[DFT (r2SCAN)] trigonal Fe₂Ni (space group #164): σ_abs/V for a small spherical nanoparticle in water at λ = 400–700 nm = 15 μm²/μm³, σ_abs/V for a small spherical nanoparticle in water at λ = 700–1350 nm = 5.0 μm²/μm³
[DFT (r2SCAN)] monoclinic BaSr₂Zn₂ (space group #12): electric field gradient V_zz at Zn = -2.84 ×10²¹ V/m², asymmetry parameter of the electric field gradient at Zn = 0.58, magnitude of the Zn quadrupole coupling constant = 8.39 MHz, highest pure quadrupole resonance frequency of zinc = 2.38 MHz
[r2SCAN+rVV10] monoclinic CaCe₂Rb₂Se₆ (space group #12): E_above_hull = 54 meV atom⁻¹, E_coh = 4.47 eV atom⁻¹, density ρ = 4.31 g/cc
[r2SCAN+rVV10] TiGe₂(111) (Fddd) on FeP₂(010) (Pnnm): shortest nearest-neighbor distance across the interface = 2.25 Å, interface dipole potential = -0.780 eV
[DFT (r2SCAN)] Ti3O2 (space group R-3c), (10-14) surface: specific surface energy = 2.12 J m-2
[rVV10] monoclinic CdI₆Pb₂ (space group #12): lowest optical phonon frequency at Γ (imaginary shown as negative) = 13.97 1/cm
[r2SCAN+U] rhombohedral Cs₂CuF₁₂Ni₃ (space group #166): electric field gradient V_zz at Cu = -0.33 ×10²¹ V/m², asymmetry parameter of the electric field gradient at Cu = 0.00, magnitude of the Cu quadrupole coupling constant = 1.78 MHz, highest pure quadrupole resonance frequency of copper = 0.889 MHz, electric field gradient V_zz at Ni = -2.06 ×10²¹ V/m²
[DFT (r2SCAN)] orthorhombic B₇Nb₃Ni (space group #63): ε_2^inter(3 eV) = 12, ε_2^inter(5 eV) = 10
[DFT (r2SCAN)] orthorhombic BiHfTa₂ (space group #63): density ρ = 14.99 g/cc, energy relative to competing phases = 103 meV atom⁻¹, E_coh = 6.15 eV atom⁻¹, total DOS at the Fermi energy = 0.60 per eV per atom
[DFT (PBEsol)] 9R-BaRuO3 (space group R-3m), +1.5% uniaxial strain along [1-100]: average DOS within approximately ±0.4 eV of the Fermi level = 0.595 states/eV per atom, energy difference ΔE with respect to the unstrained lattice = 1.259 meV atom⁻¹, uniaxial stress (tension positive) = 2.108 GPa
[GW (G0W0@HSE06)] PdSeBr (space group C2/m), on the lattice of PdSBr: calculated minimum direct energy gap = 2.420 eV
[r2SCAN+rVV10] monoclinic BeCl₄NaRb (space group #11): cell volume per atom = 24.3 Å³/atom
[BEEF-vdW] cubic AgMgY₂ (space group #225): average DOS within approximately ±0.4 eV of the Fermi level = 1.096 states/eV per atom
[r2SCAN+rVV10] monoclinic PuSc₂Te₆Tl₃ (space group #12): electron effective mass along the a axis = 7.1 m₀, m_e*[010] = 9.6 m₀, m_e* (⊥ ab) = 36 m₀
[HSE06+D3] monoclinic stannic bromide (SnBr₄) (space group #15), at 8 GPa: cell volume per atom = 26.2 Å³/atom; vs experiment: SnBr4 (P21/c) at ambient pressure: volume = 38.96 Å³/atom (diffraction)
[DFT (r2SCAN)] tetragonal P₄SiSnZn₂ (space group #82): dimensionless Fröhlich coupling strength for electrons = 0.207, binding energy of the electron polaron = 9.1 meV, polaron mass for electrons = 0.44 m₀, Fröhlich polaron coupling constant for holes = 0.209, h⁺ polaron binding energy = 9.2 meV, mean energy of the longitudinal polar phonons = 44 meV
[DFT (r2SCAN)] ZrCo2Be2 (space group C2/m): bulk modulus B_0 = 140 GPa
[r2SCAN+rVV10] francisite-type BiCu₃IO₈Se₂: r.m.s. amplitude of vibration of bismuth parallel to the a axis at 298 K = 0.086 Å, rms displacement of Bi along the b axis at 298 K = 0.084 Å, rms thermal displacement of Bi atoms parallel to c at 298 K = 0.090 Å, r.m.s. amplitude of vibration of copper parallel to the a axis at 298 K = 0.107 Å, rms displacement of Cu along the b axis at 298 K = 0.100 Å, rms thermal displacement of Cu atoms parallel to c at 298 K = 0.098 Å
[r2SCAN+rVV10 with HSE06 band edges] CuGaSe₂(101) (I4̄2d)/Th₃N₄(0001) (R3̄m) heterojunction: valence-band offset (CuGaSe₂ minus Th₃N₄) = 0.08 eV, conduction-band offset (CuGaSe₂ minus Th₃N₄) = -0.79 eV
[HSE06 + SOC] orthorhombic AgF₅Mg₂ (space group #63), p-type conduction: thermoelectric power at 300 K and a carrier density of 1e+18 cm⁻³ = 742 uV/K, thermoelectric power at 300 K and a carrier density of 1e+19 cm⁻³ = 543 uV/K, thermoelectric power at 300 K and a carrier density of 1e+20 cm⁻³ = 345 uV/K, thermoelectric power at 300 K and a carrier density of 1e+21 cm⁻³ = 152 uV/K
[r2SCAN+rVV10] La2AgScTe5 (space group Cmc21): calculated E_g (direct) = 0.32 eV, calculated band gap with SOC = 0.24 eV
[r2SCAN+rVV10] trigonal BiBr₆RbSr (space group #163): NN Bi–Br separation = 2.87 Å, NN Sr–Br separation = 3.04 Å, NN Rb–Br separation = 3.38 Å
[PBEsol+DMFT at 600 K with a fixed double counting] Ti12MnAl3 (space group P-6m2), double counting: fixed, bands: pbesol, kelvin: 600: relative DMFT spectral weight of the magnetic ions at the poorer gap edge (taken as 0 for no gap or a gap set by a wide band) = 0.00 %
[DFT (r2SCAN)] orthorhombic KNaO₂Rb₂ (space group #72): electron effective mass for density of states calculations = 0.38 m₀, N_c at 300 K = 5.8e+18 cm^-3, gap to the next-higher conduction band = 0.98 eV, hole effective mass m_h* = 5.6 m₀, hole DOS effective mass = 5.7 m₀, valence band effective density of states N_v at 300 K = 3.4e+20 cm^-3
[DD-RSH-CAM] rhombohedral potassium azide (KN₃) (space group #166): calculated minimum direct energy gap = 8.348 eV
[r2SCAN + SOC] monoclinic Br₄CaYb (space group #12): VB spin splitting = 0.00 meV, spin-splitting parameter α of the valence band = 0.00 eV Å, spin splitting of the conduction band = 0.00 meV, k-linear conduction-band spin-splitting coefficient = 0.00 eV Å
[DFT (r2SCAN)] rhombohedral Co₈Fe₄Ga₃Ge (space group #166): g(E_F) = 0.26 per eV per atom
[Hartree-Fock] orthorhombic AgCs₂Sb (space group #63): calculated E_g = 5.71 eV
[DFT (r2SCAN)] monoclinic AuHfZn₁₁ (space group #12): average net Bader charge per Hf atom = 1.49 e, average net Bader charge per Au atom = -1.09 e, average net Bader charge per Zn atom = -0.04 e
[DFT (r2SCAN)] monoclinic MnSc₂Se₄ (space group #12): average volume of manganese atoms by Bader partitioning = 12.5 Å³, average volume of scandium atoms by Bader partitioning = 10.7 Å³, average volume of selenium atoms by Bader partitioning = 31.9 Å³
[DFT (r2SCAN)] tetragonal AuHf₂Pt₉ (space group #123): Hf-5d N(E_F) per eV per Hf atom = 0.20, Pt-5d N(E_F) per eV per Pt atom = 0.69, Au-5d N(E_F) per eV per Au atom = 0.28
[DFT (r2SCAN)] orthorhombic Ga₂Os (space group #70): highest infrared-active longitudinal optical mode frequency = 284 1/cm